DFT results

niobium oxide (NbO) (Pm-3m), +2% biaxial strain parallel to (110) / PBEsol+DMFT / electronic heat capacity coefficient γ: 2.932 mJ/(mol K²); vs observed: unstrained NbO (ordered defect NaCl, Pm-3m): Sommerfeld coefficient 2.48 mJ/(mol K²)
calcium vanadium oxide (Ca2V3O8) (C2/m) / harmonic phonons (r²SCAN, with PBEsol+U's Born charges) / ratio of the lowest phonon gap's upper edge to its lower (1 if there is no gap) by r2SCAN: 1 / zero-point energy by r2SCAN: 68.7 meV per atom / vibrational entropy at 298 K by r2SCAN: 230 J/(mol K) / harmonic heat capacity at 298 K by r2SCAN: 246 J/(mol K)
LaNi2GaSi (P4/nmm) / DFT (r2SCAN) / energy above hull: 13 meV/atom / cohesive energy: 4.84 eV/atom / states at Fermi level: 0.78 per eV per atom / unenhanced Sommerfeld coefficient: 9.20 mJ/(mol K²) / density: 7.06 g/cm³
Mg3Pd2Ga (P4/mmm) / DFT (r2SCAN) / energy above hull: 59 meV/atom / cohesive energy: 3.24 eV/atom / states at Fermi level: 0.30 per eV per atom / unenhanced Sommerfeld coefficient: 4.26 mJ/(mol K²) / density: 5.95 g/cm³
thallium copper nickel fluoride (Tl3Cu2NiF9) (P-3m1) / r²SCAN+U / energy above hull: 33 meV/atom / states at Fermi level: 0.11 per eV per atom / unenhanced Sommerfeld coefficient: 3.9 mJ/(mol K²) / density: 7.85 g/cm³ / formation energy with spin-orbit coupling: -1.935 eV/atom
TiSnGe2Te2 (P4mm) / PBEsol+DMFT / electronic heat capacity coefficient γ: 5.562 mJ/(mol K²)
Sr6PdAu3 intermetallic (P21/m) / DFT (r2SCAN) / energy above hull: 58 meV/atom / cohesive energy: 3.11 eV/atom / states at Fermi level: 0.67 per eV per atom / unenhanced Sommerfeld coefficient: 15.8 mJ/(mol K²) / density: 5.90 g/cm³ / formation energy with spin-orbit coupling: -0.595 eV/atom
calcium nickel antimonide (Ca3Ni6Sb5) (Pmmn) / DFT (r2SCAN) / energy above hull: 7 meV/atom / cohesive energy: 3.90 eV/atom / states at Fermi level: 0.59 per eV per atom / unenhanced Sommerfeld coefficient: 19.3 mJ/(mol K²) / density: 6.67 g/cm³ / formation energy with spin-orbit coupling: -0.544 eV/atom
CuAl intermetallic (Pmma) / DFT (r2SCAN) / energy above hull: 36 meV/atom / cohesive energy: 3.94 eV/atom / states at Fermi level: 0.17 per eV per atom / unenhanced Sommerfeld coefficient: 0.82 mJ/(mol K²) / density: 5.79 g/cm³; vs observed: CuAl (body-centered orthorhombic): density 5.13 g/cm³
YAlC (Cmcm) / r²SCAN+rVV10 / vibrational entropy (50 K): 2.4 J/(mol K) / vibrational entropy (100 K): 13.2 J/(mol K) / vibrational entropy (200 K): 38.7 J/(mol K) / vibrational entropy (298 K): 60.6 J/(mol K) / vibrational entropy (600 K): 106.8 J/(mol K) / vibrational entropy (1000 K): 143.7 J/(mol K)
Ag5GaAl6 intermetallic (C2/m) / DFT (r2SCAN) / energy above hull: 42 meV/atom / cohesive energy: 3.22 eV/atom / states at Fermi level: 0.28 per eV per atom / unenhanced Sommerfeld coefficient: 7.8 mJ/(mol K²) / density: 6.46 g/cm³
V6MoAl intermetallic (Amm2) / DFT (r2SCAN) / energy above hull: 49 meV/atom / cohesive energy: 4.79 eV/atom / states at Fermi level: 1.16 per eV per atom / unenhanced Sommerfeld coefficient: 21.92 mJ/(mol K²) / density: 6.49 g/cm³
zinc beryllium oxide (ZnBeO2) (Pna21) / r²SCAN, harmonic, at constant volume / harmonic heat capacity at 298 K by r2SCAN: 65.6 J/(mol K)
Ir2NiGa intermetallic (P4/mmm) / DFT (r2SCAN) / energy above hull: 18 meV/atom / cohesive energy: 5.66 eV/atom / states at Fermi level: 0.57 per eV per atom / unenhanced Sommerfeld coefficient: 5.32 mJ/(mol K²) / density: 16.23 g/cm³ / formation energy with spin-orbit coupling: -0.208 eV/atom
amorphous Zr36Hf26Nb23Y15 oxide / r²SCAN+rVV10 (remark: a learned potential made the glass) / vibrational entropy at 300 K: 2.32 k_B per atom / zero-point energy: 68.4 meV/atom
CsClO4 (P4/n) / a learned potential, harmonic, on a structure that the potential relaxed and DFT didn't / ratio of the lowest phonon gap's upper edge to its lower (1 if there is no gap) by a learned potential: 3.59 / zero-point energy by a learned potential: 81.8 meV per atom / vibrational entropy at 298 K by a learned potential: 165.0 J/(mol K); vs observed: CsClO4 (Pnma): standard entropy 41.89 cal/(mol K) (298 K)
TiGa2 intermetallic (Cmmm) / DFT (r2SCAN) / energy above hull: 0.0 meV/atom / cohesive energy: 3.93 eV/atom / states at Fermi level: 0.35 per eV per atom / unenhanced Sommerfeld coefficient: 2.49 mJ/(mol K²) / density: 6.72 g/cm³
Ca9In3O2 (C2/m) / DFT (r2SCAN) / isochoric heat capacity (50 K): 116 J/(mol K) / isochoric heat capacity (100 K): 228 J/(mol K) / isochoric heat capacity (200 K): 307 J/(mol K) / isochoric heat capacity (298 K): 328 J/(mol K) / isochoric heat capacity (600 K): 343 J/(mol K) / isochoric heat capacity (1000 K): 347 J/(mol K)
Mg3NBi (Pm-3m) / DFT (r2SCAN) / mean linear thermal expansion coefficient at 300 K: 14.01 10⁻⁶/K / mean Grüneisen parameter at 300 K: 1.603 / heat capacity at constant pressure at 300 K: 111.65 J/(mol K) / entropy at 298.15 K: 132.35 J/(mol K)
Cu3SiSe4 (I-42m) / DFT (r2SCAN) / energy above hull: 0.0 meV/atom / cohesive energy: 3.67 eV/atom / states at Fermi level: 0.69 per eV per atom / unenhanced Sommerfeld coefficient: 12.96 mJ/(mol K²) / density: 5.41 g/cm³
Sc2Ni2Cu intermetallic (P4/mbm) / DFT (r2SCAN) / energy above hull: 68 meV/atom / cohesive energy: 4.59 eV/atom / states at Fermi level: 0.68 per eV per atom / unenhanced Sommerfeld coefficient: 8.00 mJ/(mol K²) / density: 5.86 g/cm³
Pd5Au2Zn2 intermetallic (C2/m) / DFT (r2SCAN) / energy above hull: 50 meV/atom / cohesive energy: 3.68 eV/atom / states at Fermi level: 0.35 per eV per atom / unenhanced Sommerfeld coefficient: 7.38 mJ/(mol K²) / density: 12.88 g/cm³ / formation energy with spin-orbit coupling: -0.316 eV/atom
barium silver arsenide (BaAgAs) (P63/mmc) / r²SCAN+rVV10 / volume at 300 K: 27.67 Å³/atom / density at 300 K: 6.40 g/cm³ / static bulk modulus: 52 GPa / bulk modulus at 0 K: 51 GPa / bulk modulus at 300 K: 49 GPa / heat capacity at constant pressure at 300 K: 74.4 J/(mol K); vs observed: volume 27.32 Å³/atom (diffraction)
VZr3CN (Imm2), cell parameters taken from Ti3VCN / PBEsol+DMFT / electronic heat capacity coefficient γ: 6.744 mJ/(mol K²)